Simulation summary

With r2SCAN, we obtain for Chevrel phase InMo6Se8 a bulk modulus B of 38 GPa.
With full matrix elements in PBEsol, on HSE06's bands, we obtain for MgCdSe2 (P-4m2) a mobility of electrons from a full-matrix-element calculation of 370 cm²/(V s).
Calculations on holes in Ba3TiS5 (I4/mcm) with HSE06 + spin-orbit coupling yield a highest power factor normalised by the relaxation time at 300 K with a Seebeck coefficient of magnitude no less than 100 microvolts per K of 6.2 ×10¹⁰ W/(m K² s).
With r2SCAN+U, we obtain for MnTi2(PO4)3 (R-3c, rhombohedral) a fully spin-polarised energy range at the top of the valence band of 2.31 eV and a width of the fully spin-polarized energy window above the CBM of 1.24 eV.
With vdW-DF3-opt2, we obtain for YCd2 (Cmcm, orthorhombic) a mean atomic volume of 23.6 Å^3/atom. In experiments on YCd2 (P-3m1), the volume is 24.09 Å³/atom (diffraction).
With r2SCAN+rVV10, we obtain for NaCSO3Cl3·H2O (P2_1/c, monoclinic) a hole DOS mass mdh of 14 m_0, an effective density of states in the valence band at 300 K of 1.3e+21 cm⁻³ and a splitting of the top two valence bands of 0.00 eV.
With optPBE-vdW, we obtain for Ir5Co (P4/mmm, tetragonal) a mean atomic volume of 14.1 Å^3/atom.
With r2SCAN, we obtain for Ga2TiO5 (P2_1, monoclinic) an average LO phonon energy of 75 meV.
With r2SCAN+rVV10 with HSE06 band edges, we obtain for O on Br's site in K2SeBr6 (P4/mnc) (site 4e at 0 0 0.24) a (0/-1) defect level above the top of the valence band of 1.17 eV and a (0/-1) defect level below the bottom of the conduction band of 1.30 eV.
With r2SCAN + spin-orbit coupling, we obtain for FrNaTe (P4/nmm) a spin splitting of the valence band of 0.00 meV, a linear spin-splitting coefficient for holes of 0.00 eV Å, a spin-splitting energy ΔE (CB) of 0.00 meV and a spin-splitting coefficient α for conduction electrons of 0.00 eV Å.
Calculations on BeZnGe2As4 (I-4, tetragonal) with r2SCAN (remark: signs depend on the cell's orientation) yield a linear electrooptic coefficient r63 (ionic term) of 0.59 pm/V, a linear electrooptic coefficient r41 (ionic term) of 0.58 pm/V, a linear electrooptic coefficient r51 (ionic term) of 0.00 pm/V and a linear electrooptic coefficient r13 (ionic term) of -0.06 pm/V.
Calculations on Sr3CaO4 (Pm-3m, cubic) with r2SCAN0 yield a calculated electronic band gap of 5.93 eV.